Calculations on tetragonal Hg4SeTe3 [I-42m] with Stillinger-Weber (force field) yield a volume of 32.2 Å³ per atom. With DFT-r2SCAN, we obtain for triclinic intermetallic Zr6Pd5Zn [P-1] a volume of 18.7 Å³ per atom. With r²SCAN+U, we obtain for monoclinic iron gallium vanadium oxide Fe2Ga2VO8 [Cm] a volume of 11.3 Å³ per atom. With HISS, we obtain for Au2InPd2Sb [P-4m2] a volume of 20.7 Å³ per atom. Calculations on CoPd3Au2Sn8 [Pm] with DFT-r2SCAN yield a volume of 21.3 Å³ per atom. With DFT-r2SCAN, we obtain for orthorhombic intermetallic Sc2ZnIn2 [Amm2] a volume of 20.8 Å³ per atom. Calculations on orthorhombic intermetallic Mg6Rh5Zn [Immm] with DFT-r2SCAN yield a volume of 15.0 Å³ per atom. Calculations on orthorhombic lithium palladium hydride Li2PdH3 [Cmmm] with DFT-r2SCAN yield a volume of 7.8 Å³ per atom. Calculations on monoclinic silver zinc indium selenide AgZnInSe3 [Cm] with r²SCAN+rVV10 yield a volume of 25.8 Å³ per atom. Calculations on monoclinic Ir2Y6Te3Se [C2/m] with r²SCAN+rVV10 yield a volume of 26.7 Å³ per atom. Calculations on tetragonal nickel zinc silicide NiZn2Si [I4/mmm] with DFT-HSE06 yield a volume of 12.8 Å³ per atom. With DFT-r2SCAN, we obtain for orthorhombic nickel telluride NiTe2 [Pnnm] a volume of 22.8 Å³ per atom. When NiTe2 (P-3m1) is measured, the volume is 22.94 Å³/atom (diffraction). With r²SCAN+rVV10, we obtain for tetragonal potassium terbium telluride KTbTe4 [P4/nbm] a volume of 33.5 Å³ per atom. Calculations on tetragonal cadmium zinc oxide Cd4ZnO5 [I4] with DFT-PBEsol yield a volume of 12.4 Å³ per atom. Calculations on hexagonal NiTe with DFT-r2SCAN yield a volume of 18.5 Å³ per atom. Experimentally, NiTe (P63/mmc) has a volume of 18.15 Å³/atom (diffraction). Calculations on NiSn8 [P-62m] with AM05 yield a volume of 24.6 Å³ per atom. With DFT-r2SCAN, we obtain for triclinic mercury magnesium zinc selenide Hg3MgZn3Se7 [P1] a volume of 25.9 Å³ per atom. Calculations on orthorhombic intermetallic La2Pd5Ga4 [Fmmm] with DFT-r2SCAN yield a volume of 19.4 Å³ per atom. With DFT-PBEsol, we obtain for tetragonal SrGeN2 [I-42d] a volume of 14.2 Å³ per atom. Calculations on beta-GaS [P63/mmc] (+1% strain applied along the [11-20] axis) with rVV10 yield a volume of 22.4 Å³ per atom. Measurements on unstrained GaS (P63/mmc) find a volume of 21.57 Å³/atom (diffraction). With DFT-PBEsol, we obtain for V3Zn [Pm-3m] (spins ferromagnetic) a volume of 13.1 Å³ per atom. Calculations on tetragonal barium yttrium boride Ba3YB24 [P4/mmm] with DFT-r2SCAN yield a volume of 10.7 Å³ per atom. Calculations on cubic Ba3SiO5 [P-43m] with rigid-ion Morse (force field) yield a volume of 18.9 Å³ per atom. In the lab, Ba3SiO5 (I4/mcm) shows a volume of 16.62 Å³/atom (diffraction). With DFT-r2SCAN, we obtain for tetragonal intermetallic PrGa2Al2 [I4/mmm] a volume of 19.8 Å³ per atom.